Calculated properties

Formula, Symmetry, Case, Functional, Remark, WF [eV], observed
FeSi, P63/mmc, "(10-10) surface, 4.8 Å film", GGA-PBEsol, -, 4.66, -
TaAsS2(0001) surface, #166, -, r²SCAN, -, 5.97, -
La2ScMg, Fm-3m, (110) surface, GGA-PBE, -, 3.19, -
TaTiSi2(100) surface, #71, 8.9-Å-thick slab, GGA-PBE, -, 4.04, -
Pd3B(010) surface, #62, -, r²SCAN, -, 4.30, -
NiCoSi4(101) surface, #123, 12.4-Å-thick slab, GGA-PBE, -, 4.89, -
rock salt InN(001) surface, #225, 7.0-Å-thick slab, DFT-LDA, doubtful, 4.72, -
AlB2-type ZrB2(10-11) surface, -, -, GGA-PBE, -, 4.08, ZrB2 (P6/mmm): work function 3.74 eV (298 K)
PtGe2, -, "slab model of the (010) surface, ~12 Å thick, outermost Ge replaced by Ti", GGA-PBEsol, -, 3.39, -
In2AlNSb2, I-4m2, "(100) surface, 4.1 Å film", GGA-PBEsol, -, 4.45, -
BiInPCl, #160, "two-dimensional (2D) nanosheet, layer number N = 1", r2SCAN+D3(BJ), doubtful, 5.13, -
Zr5Hg2N4(0001) surface, #166, -, r²SCAN, -, 4.35, -
Co2Hf3Ge3(001) surface, #63, 13.2-Å-thick slab, GGA-PBE, -, 4.44, -
L11 CuPt(10-10) surface, #166, 5.4-Å-thick slab, BLYP, -, 4.79, -
ZrLiTe2(10-10) surface, #164, -, r2SCAN+rVV10, -, 4.47, -
Al2NiTa(100) surface, #119, 3.7-Å-thick slab, WC, -, 4.06, -
Al8TiTa(110) surface, #10, 7.6-Å-thick slab, r²SCAN, -, 4.24, -
ordered In0.25Al0.75, -, "slab model of the (0001) surface, ~8 Å thick, outermost In replaced by Ag", GGA-PBE, -, 4.10, -
CdSr(110) surface, #221, 16.9-Å-thick slab, GGA-PBEsol, -, 2.90, -
PtK(100) surface, #63, -, GGA-PBE, -, 2.97, -
NiCoGeSi3(11-20) surface, #160, 7.6-Å-thick slab, r²SCAN, -, 5.00, -
NbSiC2(10-10) surface, #186, 8.2-Å-thick slab, DFT-LDA, -, 4.10, -
RuCoNa2O4(010) surface, #12, 6.1-Å-thick slab, GGA-PBEsol, -, 3.17, -
Pt5Si2(20-1) surface, #15, -, r²SCAN, -, 5.32, -
2H-TaS2, -, "two-dimensional (2D) nanosheet, 3L", DFT-LDA, -, 6.19, TaS2 (P63/mmc): work function 5.6 eV
GaAu(001) surface, #62, 9.4-Å-thick slab, GGA-PBEsol, -, 4.30, -
GaIr(110) surface, #198, -, r²SCAN, -, 4.91, -
Au(110) surface, #225, 13.0-Å-thick slab, GGA-PBEsol, -, 5.06, "work function 5.28 eV (fcc, (110) 1x2 reconstructed, (110) face, UPS secondary electron cut-off)"
Al2SrSi2(10-11) surface, #164, 13.1-Å-thick slab, GGA-PBEsol, -, 4.17, -
GaIrLi2(110) surface, #216, -, GGA-PBE, -, 3.76, -
Ir, -, "slab model of the (111) surface, thickness ≈ 11 Å", GGA-PBEsol, -, 5.65, -
B20 PtAl, P213, "(001) surface, 4.9 Å film", r²SCAN, -, 4.76, -